{"formula": "Mo2O11V2", "sg": "#44", "xc": "r²SCAN+rVV10", "calculated band gap [eV]": 1.66}
{"formula": "Ba7O21Ta4Ti2", "sg": "#166", "xc": "r2SCAN", "elastic constant (C11) [GPa]": 252, "elastic constant (C12) [GPa]": 86.4, "elastic constant (C13) [GPa]": 70.2, "elastic constant (C33) [GPa]": 210, "elastic constant (C44) [GPa]": 50.1, "elastic constant (C14) [GPa]": 25.4}
{"formula": "BiF5Mn", "sg": "#15", "xc": "r²SCAN+U", "remark": "elastically unstable", "elastic constant (C46) [GPa]": -6.8}
{"formula": "a-Hf0.5Lu0.28La0.22O1.75", "xc": "r²SCAN+rVV10", "remark": "a learned potential made the glass", "electronic dielectric constant": 4.18, "static dielectric constant": 19.7}
{"formula": "Fe2NiPt2V", "sg": "#107", "xc": "r2SCAN", "remark": "doubtful: it includes the strain energy of another functional's geometry", "energy of formation [eV per atom]": -0.33}
{"formula": "Co2GaSc", "sg": "#123", "xc": "r2SCAN", "electrons per atom (filled shells, Sc 3d)": 2.1, "band centre from the Fermi level (filled shells, Sc 3d) [eV]": -2.43, "electrons per atom (filled shells, Co 3d)": 7.9, "band centre from the Fermi level (filled shells, Co 3d) [eV]": -2.12, "electrons per atom (filled shells, Ga 4s)": 1.2, "band centre from the Fermi level (filled shells, Ga 4s) [eV]": -7.30}
{"formula": "Na2AgMnF8", "sg": "Cmmm", "xc": "r²SCAN+U", "electron mass (along c) [m_e]": 5.6, "electron mass (along a) [m_e]": 27, "electron mass (along b) [m_e]": 30}
{"formula": "Ir2TaV5", "sg": "#115", "xc": "TM", "remark": "doubtful: the cell isn't fully relaxed", "volume [Å³ per atom]": 14.0}
{"formula": "K4Nb2S11", "sg": "#29", "xc": "vdW-DF3-opt2", "energy of formation [eV per atom]": -0.99}
{"formula": "MgZr gate on a-SiO2", "xc": "r²SCAN with HSE06 band edges", "remark": "a learned potential made the glass; doubtful", "hole barrier [eV]": 6.012}
{"formula": "PtSiTi", "sg": "#216", "xc": "r2SCAN", "energy above hull [meV/atom]": 12, "cohesive energy [eV/atom]": 6.07, "density [g/cm³]": 8.91, "formation energy with spin-orbit coupling [eV/atom]": -1.059}
{"formula": "Li4Zr3O8", "sg": "P2/c", "xc": "r²SCAN+rVV10", "energy of formation [eV per atom]": -3.10}
{"formula": "AgPbICl2", "sg": "P21/m", "xc": "r²SCAN+rVV10 shifted to the HSE06 gap", "refractive index at long wavelengths": 2.22, "electronic permittivity": 4.91, "refractive index at 589 nm": 2.33, "birefringence at long wavelengths": 0.094, "birefringence at 589 nm": 0.119, "Abbe number": 14}
{"formula": "Nb6Sn5", "sg": "#71", "case": "(100)-oriented surface", "xc": "r2SCAN", "surface energy [J/m²]": 1.59}
{"formula": "Er2Mo3O10(SeO3)2·H2O", "sg": "#11", "xc": "r²SCAN shifted to the HSE06 gap", "refractive index at 589 nm (at 4° from a)": 2.07, "refractive index at 589 nm (along b)": 2.17, "refractive index at 589 nm (nearly perpendicular to the ab plane)": 2.21}
{"formula": "HfO2", "sg": "Pca21", "case": "Sr on Hf's site next to a vacancy of O", "xc": "r2SCAN", "remark": "the host may rearrange around Sr_Hf–v_O(+2)", "transition level above valence band (+2/0) [eV]": -0.18}
{"formula": "Cr2PdS6Tl2", "sg": "#12", "xc": "r2SCAN", "mean electron mass [electron masses]": 1.60}
{"formula": "La5PtZn2", "sg": "#55", "xc": "r2SCAN", "mean Bader charge (La) [e]": 1.01, "mean Bader charge (Pt) [e]": -2.24, "mean Bader charge (Zn) [e]": -1.41}
{"formula": "Ir3Nb", "sg": "#221", "xc": "rev-vdW-DF2", "volume [Å³ per atom]": 15.0, "measured": "volume = 14.72 Å³/atom (diffraction)"}
{"formula": "BaBi4Mg5", "sg": "#164", "case": "missing Ba atom (V_Ba)", "xc": "r²SCAN+rVV10 with HSE06 band edges", "transition level above valence band (0/-1) [eV]": 0.01, "transition level below conduction band (0/-1) [eV]": 0.58, "transition level above valence band (-1/-2) [eV]": 0.03, "transition level below conduction band (-1/-2) [eV]": 0.56}
{"formula": "Bi14O24S", "sg": "#8", "xc": "r2SCAN", "field gradient Vzz (S) [×10²¹ V/m²]": -1.03, "field gradient's asymmetry (S)": 0.83, "quadrupole coupling size (S) [MHz]": 1.74, "highest NQR line (S) [MHz]": 0.963}
{"formula": "CdSiN2", "sg": "I-42d", "case": "holes", "xc": "HSE06 + SOC", "highest power factor over relaxation time (300 K) [×10¹⁰ W/(m K² s)]": 24, "highest power factor over relaxation time (600 K) [×10¹⁰ W/(m K² s)]": 60, "highest power factor over relaxation time (900 K) [×10¹⁰ W/(m K² s)]": 81}
{"formula": "Co2Fe2Ni", "sg": "#139", "xc": "r²SCAN + SOC", "orbital moments (spins along c, Co) [μB]": 0.060, "orbital moments (spins along c, Ni) [μB]": 0.057, "orbital moments (spins along b, Co) [μB]": 0.061, "orbital moments (spins along b, Ni) [μB]": 0.051}
{"formula": "GeN4Sr4", "sg": "#14", "case": "temperature: 600 K", "xc": "r2SCAN", "frequency below which heat is carried in 100 nm grains (50%) [cm-1]": 44, "frequency below which heat is carried in 100 nm grains (90%) [cm-1]": 160}
{"formula": "Ba2Ca2Mg", "sg": "#139", "xc": "r2SCAN", "elastic constant (C11) [GPa]": 23.3, "elastic constant (C12) [GPa]": 8.3, "elastic constant (C13) [GPa]": 12.7, "elastic constant (C33) [GPa]": 18.5, "elastic constant (C44) [GPa]": 14.9, "elastic constant (C66) [GPa]": 13.0}
{"formula": "junction between Al0.75Ga0.25As0.6875Sb0.3125 and AlAsSb (Sb content 62.5%), pseudomorphic on InP(110)", "xc": "HSE06 + SOC", "electron barrier from the first layer into the second [eV]": -0.168, "hole barrier from the first layer into the second [eV]": -0.154, "calculated first layer's gap [eV]": 1.602, "calculated second layer's gap [eV]": 1.280}
{"formula": "Cu16Mg6Si7", "sg": "#225", "case": "gap: HSE06, wavelength: 365, period: 100, width: 30, height: 150", "xc": "PBEsol, with independent particles", "film's refractive index n at 365 nm": 1.72, "film's extinction coefficient k at 365 nm": 3.41}
{"formula": "LaRhSn", "sg": "P-62m", "xc": "PBEsol + SOC", "plasma energy [eV]": 2.6, "root mean square Fermi speed [×10⁶ m/s]": 0.25, "states of both spins at Fermi level [per eV per atom]": 0.91, "electron phonon coupling lambda": 0.71, "transport electron phonon coupling": 0.66, "phonon energy below which half of the transport coupling lies [meV]": 12, "measured": "electron–phonon coupling constant = 0.47 (single crystal, by McMillan's formula, McMillan formula with mu* = 0.10)"}
{"formula": "O2Zr", "sg": "#137", "xc": "HSEsol", "calculated band gap [eV]": 5.66, "measured": "band gap = 5.8 eV (tetragonal)"}
{"formula": "Fm-3m HfN(100) on Pm-3m ScPt3(100)", "xc": "r²SCAN+rVV10", "work of separation [J/m²]": 3.79, "shortest distance across [Å]": 2.55, "contact potential [eV]": -2.96}
{"formula": "C3Hf2Nb", "sg": "#164", "xc": "r2SCAN", "absorption of a small sphere in water (400 to 700 nm) [μm²/μm³]": 12, "absorption of a small sphere in water (700 to 1350 nm) [μm²/μm³]": 11}
{"formula": "Cd0.75Mn0.25Se", "sg": "#216", "case": "randomly substituted solid solution", "xc": "r²SCAN+rVV10", "density [g/cm³]": 5.35}